With HSE06, we obtain for Na3Li5F8 (F222) a calculated VBM–CBM gap of 9.9 eV. With r2SCAN, we obtain for SrLu2HfO6 (R3) a V/N of 14 Å³ per atom. With r2SCAN, we obtain for NaGaCl4 (I-42m) an electronic part of the relative permittivity (εel) of 2.64. With r2SCAN+D4, we obtain for WO3 (I4mm) an electron effective mass m* of 0.32 m_e. Experimentally, WO3 (P21/c) has an electron mass of 0.9 m_e (298 K, approximate value). With r2SCAN, we obtain for Ag2PdF6 (P-31m) a V/N of 14 Å³ per atom. With HSE06, we obtain for tetragonal PbTiO3 a calculated Eg (direct) of 3.78 eV. Calculations on CsCl-type ScAg (+3% strain along the [001] axis, no transverse cell relaxation) with PET-OMAD-S (machine-learned potential) yield a minimum optical phonon frequency ω_min at the Γ point (imaginary modes negative) of 159.6 cm⁻¹. With strained cells' stresses (r2SCAN+rVV10), we obtain for Y2CI2 (P-3m1) (temperature: 300, bands: hse06, carriers: electrons, doping: 19) a P-wave modulus M as provided to AMSET of 70 GPa. Calculations on YOF (P-3m1) with r2SCAN+D4 yield a formation enthalpy of -4.2 eV/atom. As measured, YOF (R-3m) has a formation enthalpy of -1235 kJ/mol (powder, 298 K, oxide melt drop solution calorimetry). Calculations on AgBiSbAs5P8 (Pnma) with LDA yield a total magnetic moment per atom of 0.0 Bohr magnetons per atom. Calculations on BaGa2Se4 (Cccm) with r2SCAN+rVV10 yield an electron effective mass m* of 0.38 m_e. Calculations on NiFe2S6 (Pnnm) with r2SCAN+rVV10 yield a V/N of 14 Å³ per atom. Calculations on RuAsP (P2/m) with r2SCAN yield a formation enthalpy of -0.5 eV/atom. With r2SCAN, we obtain for Ca4Ga3Al3O13 (P-43n) a hydrostatic piezoelectric charge coefficient of 0.0 pC/N, a highest piezoelectric charge constant in shear of 8.0 pC/N and a maximum thickness-shear electromechanical coupling coefficient k² of 3.6 %. With r2SCAN, we obtain for Li2PdSi (F-43m) a formation enthalpy of -0.5 eV/atom. Calculations on Ac3Au2Si2 (C2/m) with r2SCAN yield a D_calc of 9.53 g/cm3, an energy relative to competing phases of 52 meV per atom, a cohesive energy per atom of 4.61 eV/atom and a density of states at the Fermi energy of 0.67 per eV per atom. Calculations on B11 ZrAg (ε_[110] = +1.2%, uniaxial) with r2SCAN yield a calculated VBM–CBM gap of 0.0 eV. Calculations on mitrofanovite Pt3Te4 (R-3m) with PBE yield a D_calc of 10.53 g/cm3, an energy relative to competing phases of -6 meV per atom, a cohesive energy per atom of 4.13 eV/atom and a density of states at the Fermi energy of 0.33 per eV per atom. Calculations on Na3HTe (P63/mmc) with r2SCAN yield a formation enthalpy of -0.8 eV/atom. Calculations on MoIrPt (Pnma) with r2SCAN yield a total magnetic moment per atom of 0.0 Bohr magnetons per atom. Calculations on ThMn2AlGe (I4mm) with PBE yield a total magnetic moment per atom of 0.0 Bohr magnetons per atom. With r2SCAN, we obtain for RuNbO4 (Cmmm) a total magnetic moment per atom of 0.0 Bohr magnetons per atom. With r2SCAN, we obtain for Pt2NbAl (P63/mmc) a total magnetic moment per atom of 0.0 Bohr magnetons per atom. With vdW-DF-cx, we obtain for GeCoSi (F-43m) a V/N of 14 Å³ per atom. With LDA, we obtain for ZrVC2 (R3m) a calculated VBM–CBM gap of 0.0 eV. Calculations on CsAuBr2 (I4/mcm) with HSE06 yield a calculated Eg (direct) of 4.61 eV. With PBEsol, we obtain for In2BPAs2 (I-4m2) a minimum optical phonon frequency ω_min at the Γ point (imaginary modes negative) of 48.13 cm⁻¹. Calculations on WSe2 with 10^20 niobium dopant atoms per cubic centimetre, synthesized at 1100 °C with the anion share set to 0.65 with VASP (PBEsol with hybrid band edges) (remark: in holes, at the solubility limit) yield a log10 of the doping limit in cm⁻³ of 20.86. With r2SCAN, we obtain for FeO(SO4) (P4/n) a total magnetic moment per atom of 0.0 Bohr magnetons per atom. With LDA, we obtain for hcp Ag (hcp (A3) input geometry) (remark: doubtful) an average Fermi velocity of 12.45 10⁵ m/s. Calculations on a sheet of BN (two layers, parallel, N over N) with r2SCAN+rVV10 yield an interlayer binding energy Eb of the two sheets of 0.234 J/m^2. Calculations on Li2Ba2MoO6 (C2/m) (spin-restricted) with r2SCAN yield a V/N of 13 Å³ per atom.